{"compound": "rhombohedral Hf3Nb3Sn2", "space_group": "R32, no. 155", "system": "(1,1) superlattice", "method": "PBEsol+DMFT", "electronic heat capacity coefficient γ [mJ/(mol K²)]": 27.120}
{"compound": "InMnP", "space_group": "P4/nmm", "system": "on the lattice of MgMnP", "method": "PBEsol+DMFT", "electronic heat capacity coefficient γ [mJ/(mol K²)]": 18.225}
{"compound": "tetragonal FeCo4", "space_group": "I4/m, no. 87", "method": "PBEsol+DMFT", "electronic heat capacity coefficient γ [mJ/(mol K²)]": 62.70}
{"compound": "trigonal Sn2TiSe3Te3", "space_group": "P3m1, no. 156", "method": "PBEsol+DMFT", "electronic heat capacity coefficient γ [mJ/(mol K²)]": 5.526}
{"compound": "MoWB4", "space_group": "Cm", "method": "PBEsol+DMFT", "electronic heat capacity coefficient γ [mJ/(mol K²)]": 4.620}
{"compound": "PdCoO2 delafossite", "system": "shear strain of +2.4% between the [11-20] and [0001] directions", "method": "PBEsol+DMFT", "electronic heat capacity coefficient γ [mJ/(mol K²)]": 1.408, "measured": "unstrained PdCoO2 (R-3m): Sommerfeld coefficient 1.28 mJ/(mol K²)"}
{"compound": "CuO2F", "space_group": "C2221", "system": "-3% biaxial strain in the (001) plane", "method": "PBEsol+DMFT", "electronic heat capacity coefficient γ [mJ/(mol K²)]": 2.576}
{"compound": "monoclinic Fe6PtNi2", "space_group": "C2/m, no. 12", "method": "PBEsol+DMFT", "electronic heat capacity coefficient γ [mJ/(mol K²)]": 165.06}
{"compound": "rhombohedral Co3Cu2", "space_group": "R-3m, no. 166", "method": "PBEsol+DMFT", "electronic heat capacity coefficient γ [mJ/(mol K²)]": 68.10}
{"compound": "ZrWCoSi2", "space_group": "I-4m2", "system": "(100) surface, 3.7 Å film", "method": "PBEsol+DMFT", "electronic heat capacity coefficient γ [mJ/(mol K²)]": 12.680}
{"compound": "hexagonal BaRuO3", "space_group": "P6_3mc, no. 186", "system": "+1.5% equibiaxial strain in (10-10)", "method": "PBEsol+DMFT", "electronic heat capacity coefficient γ [mJ/(mol K²)]": 18.700}
{"compound": "cubic LiZrRhPb (110) surface", "space_group": "F-43m, no. 216", "system": "slab thickness = 6.9 Å", "method": "PBEsol+DMFT", "electronic heat capacity coefficient γ [mJ/(mol K²)]": 5.160}
{"compound": "rhombohedral LiSc4Ru2", "space_group": "R-3m, no. 166", "method": "PBEsol+DMFT", "electronic heat capacity coefficient γ [mJ/(mol K²)]": 13.895}
{"compound": "L12 Ni3In", "system": "+2.4% [001] uniaxial strain, lateral dimensions fixed", "method": "PBEsol+DMFT", "electronic heat capacity coefficient γ [mJ/(mol K²)]": 28.148, "measured": "Ni3In (P63/mmc): Sommerfeld coefficient 51.6 mJ/(mol K²) (with the phonons' share taken from Ni₃Sn, at a low temperature, from the heat capacity, on a sintered polycrystal)"}
{"compound": "W7Rh6", "space_group": "R-3m", "method": "PBEsol+DMFT", "electronic heat capacity coefficient γ [mJ/(mol K²)]": 31.80}
{"compound": "monoclinic CoRuP2", "space_group": "P2_1/m, no. 11", "system": "uniaxial strain ε = -0.5% along [010]", "method": "PBEsol+DMFT", "electronic heat capacity coefficient γ [mJ/(mol K²)]": 2.900}
{"compound": "orthorhombic TaTi2Cr3P3", "space_group": "Amm2, no. 38", "method": "PBEsol+DMFT", "electronic heat capacity coefficient γ [mJ/(mol K²)]": 3.690}
{"compound": "Hf3Ru2Au", "space_group": "P4/mmm", "method": "PBEsol+DMFT", "electronic heat capacity coefficient γ [mJ/(mol K²)]": 6.762}
{"compound": "Mg3HfCo8", "space_group": "P3m1", "method": "PBEsol+DMFT", "electronic heat capacity coefficient γ [mJ/(mol K²)]": 55.33}
{"compound": "orthorhombic Ta3TiW4", "space_group": "Cmmm, no. 65", "method": "PBEsol+DMFT", "electronic heat capacity coefficient γ [mJ/(mol K²)]": 19.120}
{"compound": "monoclinic Ti2TaGeSi5", "space_group": "C2, no. 5", "method": "PBEsol+DMFT", "electronic heat capacity coefficient γ [mJ/(mol K²)]": 6.894}
{"compound": "orthorhombic LaYCoIn", "space_group": "Cmc2_1, no. 36", "method": "PBEsol+DMFT", "electronic heat capacity coefficient γ [mJ/(mol K²)]": 7.204}
{"compound": "hexagonal HfRuSi", "space_group": "P-62m, no. 189", "method": "PBEsol+DMFT", "electronic heat capacity coefficient γ [mJ/(mol K²)]": 3.171}
{"compound": "tetragonal Co8Sn (100) surface", "space_group": "I4/mmm, no. 139", "system": "slab thickness = 11.3 Å", "method": "PBEsol+DMFT", "electronic heat capacity coefficient γ [mJ/(mol K²)]": 191.79}
{"compound": "tetragonal IrRh8", "space_group": "I4/mmm, no. 139", "method": "PBEsol+DMFT", "electronic heat capacity coefficient γ [mJ/(mol K²)]": 30.123}
{"compound": "monoclinic Y4Co4InGa", "space_group": "C2, no. 5", "method": "PBEsol+DMFT", "electronic heat capacity coefficient γ [mJ/(mol K²)]": 33.26}
{"compound": "monoclinic Nb2Se5", "space_group": "C2/m, no. 12", "method": "PBEsol+DMFT", "electronic heat capacity coefficient γ [mJ/(mol K²)]": 1.456}
{"compound": "Mg6Rh2Pt", "space_group": "P-3m1", "system": "+1% biaxial strain in the (0001) plane", "method": "PBEsol+DMFT", "electronic heat capacity coefficient γ [mJ/(mol K²)]": 5.922}
{"compound": "HfWTi2O8", "space_group": "Cmmm", "system": "(010) surface, 10.0 Å film", "method": "PBEsol+DMFT", "electronic heat capacity coefficient γ [mJ/(mol K²)]": 28.55}
{"compound": "cubic RhIn2 (111) surface", "space_group": "Fm-3m, no. 225", "system": "slab thickness = 3.6 Å", "method": "PBEsol+DMFT", "electronic heat capacity coefficient γ [mJ/(mol K²)]": 5.055}
{"compound": "Ti2C", "space_group": "P-3m1", "method": "PBEsol+DMFT", "electronic heat capacity coefficient γ [mJ/(mol K²)]": 4.905}
{"compound": "tetragonal Ti2ZrCo3", "space_group": "P4/mmm, no. 123", "method": "PBEsol+DMFT", "electronic heat capacity coefficient γ [mJ/(mol K²)]": 15.090}